First-principles data

Q: What does PBE give for Ba2LiSi3 in Fmmm?
A: The density is 3.76 g/cm³, the energy above competing phases is 5 meV/atom, the cohesive energy is 3.62 eV/atom and the states at Fermi level is 0.194 per eV per atom.

Q: What does r2SCAN+U give for RbNiO2 in C2/m?
A: The density is 5.65 g/cm³ and the energy above competing phases is 148 meV/atom.

Task: estimate the r²SCAN result for LaB2N2 in Cmmm.
Answer: formation energy -1.22 eV/atom

Q: What does r²SCAN give for MgRb2F4 in Fd-3m?
A: The centre of the filled Rb p states is -7.11 eV.

Task: estimate the PBE+D3 result for wurtzite zinc sulphide (pressurized to 2.5 GPa).
Answer: mean electron effective mass 0.18 m_e
In experiments on ZnS (P63mc) at ambient pressure, the electron mass is 0.28 m_e (experimental value quoted from Madelung's 1992 compilation).

Task: estimate the r²SCAN result for TaSrKO4 in I4mm.
Answer: volume 14.7 Å³/atom

Task: estimate the r²SCAN result for WVC2 in P63/mmc.
Answer: volume 10.0 Å³/atom

Q: What does PBEsol give for NbTa in Pm-3m?
A: The density of states within about 0.4 eV of the Fermi level is 1.326 states/eV per atom, the highest zone-centre vibration of the computed cell is 197.7 cm⁻¹ and the energy of mixing from Nb and Ta in the Im-3m structure is -1.277 meV/atom.

Task: estimate the r²SCAN result for Ag5Sr in P6/mmm.
Answer: volume 21.7 Å³/atom
As measured, it has a volume of 21.47 Å³/atom (diffraction).

Task: estimate the PBE0@PBE result for GeSi2N4 in Cc.
Answer: theoretical smallest direct gap 5.589 eV

Task: estimate the r2SCAN+rVV10 with independent particles and HSE06's gap, where absorption reaches 1 per μm result for W2PSe4Cl3 in R3.
Answer: photon energy at which absorption reaches 1 per μm 2.04 eV

Q: What does r²SCAN give for Zr3C2 in C2/c?
A: The volume is 15.7 Å³/atom.

Task: estimate the PBEsol result for AlPSe4 in I-4.
Answer: mean electron effective mass 0.53 m_e

Task: estimate the r²SCAN result for Ga2Ni3Mn3 in P-6m2.
Answer: net magnetic moment 0.00 μB/atom

Q: What does LDA give for Mg3Zr2N3 in I4/mmm?
A: The density is 4.58 g/cm³ and the states at Fermi level is 0.20 per eV per atom.

Task: estimate the PBE result for beta-tin nitride in P63/m (remark: doubtful: the gap is so narrow that the bands may be crossed or inverted).
Answer: theoretical smallest direct gap 0.032 eV
Experimentally, Sn3N4 (γ, spinel, Fd-3m) has a band gap of 1.55 eV.

Task: estimate the r2SCAN+rVV10 result for TlCsGe2Cl6 in R3.
Answer: density 3.84 g/cm³, energy above competing phases 23 meV/atom and cohesive energy 3.24 eV/atom

Task: estimate the PBEsol result for Ti2NbCN2 in I4mm (on the lattice of Hf2NbCN2).
Answer: density of states within about 0.2 eV of the Fermi level 0.381 states/eV per atom

Task: estimate the r²SCAN result for Ba3CdTa2O9 in P-3m1.
Answer: bulk modulus 146 GPa

Q: What does r²SCAN give for AuKPo in P63/mmc?
A: The theoretical band gap is 0.00 eV.

Q: What does r²SCAN give for La4Fe3O12 in P-1?
A: The density is 6.48 g/cm³, the energy above competing phases is -24 meV/atom and the cohesive energy is 6.08 eV/atom.

Task: estimate the PBEsol result for silver in Fm-3m.
Answer: volume 16.6 Å³/atom
Experiment gives it a volume of 17.06 Å³/atom (diffraction).

Task: estimate the r²SCAN result for LiV2TcO9 in P4/n.
Answer: volume 14.0 Å³/atom

Task: estimate the r²SCAN result for CdBaS2 in R-3m.
Answer: density 5.02 g/cm³, energy above competing phases 140 meV/atom and cohesive energy 3.75 eV/atom